First-principles data

In experiments on unstrained CaO (Fm-3m), the highest zone-centre phonon is 311 cm⁻¹. When CaO (quicklime) (under biaxial strain of +2% in the (110) plane, other dimensions fixed) is calculated with r2SCAN meta-GGA (remark: without LO-TO splitting), the highest-frequency Γ mode without LO–TO splitting is 271 1/cm. When C₂₂H₁₄N₂ (P2₁/c) (under an applied pressure of 3 GPa) is calculated with rVV10 (remark: without LO-TO splitting), the highest-frequency Γ mode without LO–TO splitting is 3423 1/cm. We ran HSE06+D3(BJ) on dehydroxylated pyrophyllite (Al2Si4O11) (P-1) (+1.5% uniaxial strain along [010]) (remark: without LO-TO splitting) and found that its highest-frequency Γ mode without LO–TO splitting is 1143 1/cm. When AgInCl₄ (I-4) (under an applied pressure of 3 GPa) is calculated with DFT-LDA (remark: without LO-TO splitting), the highest-frequency Γ mode without LO–TO splitting is 326 1/cm. When Ni₃PdC (Pm-3m) is calculated with DFT (PBEsol) (remark: without LO-TO splitting), the highest-frequency Γ mode without LO–TO splitting is 498 1/cm. When ordered Sc₀.₂In₀.₈N (I-4m2) is calculated with DFT (PBEsol) (remark: without LO-TO splitting), the highest-frequency Γ mode without LO–TO splitting is 610 1/cm. When AgMg₂AlO₄ (I-42m) is calculated with DFT (PBEsol) (remark: without LO-TO splitting), the highest-frequency Γ mode without LO–TO splitting is 721 1/cm. When HgGa₂Se₂ (R-3m) is calculated with r2SCAN+D4 (remark: without LO-TO splitting), the highest-frequency Γ mode without LO–TO splitting is 312 1/cm. When ZrV₃C₄ (Pmmm) is calculated with HSE06 hybrid DFT (remark: without LO-TO splitting), the highest-frequency Γ mode without LO–TO splitting is 804 1/cm. We ran r2SCAN meta-GGA on L10 AuCu (P4/mmm) (-1% uniaxial strain along [100]) (remark: without LO-TO splitting) and found that its highest-frequency Γ mode without LO–TO splitting is 192 1/cm. When TiSn₂O₆ (P-31m) is calculated with DFT (PBEsol) (remark: without LO-TO splitting), the highest-frequency Γ mode without LO–TO splitting is 697 1/cm. We ran r2SCAN meta-GGA on ordered LiInSe₁.₅Te₀.₅ (C2) (remark: without LO-TO splitting) and found that its highest-frequency Γ mode without LO–TO splitting is 336 1/cm.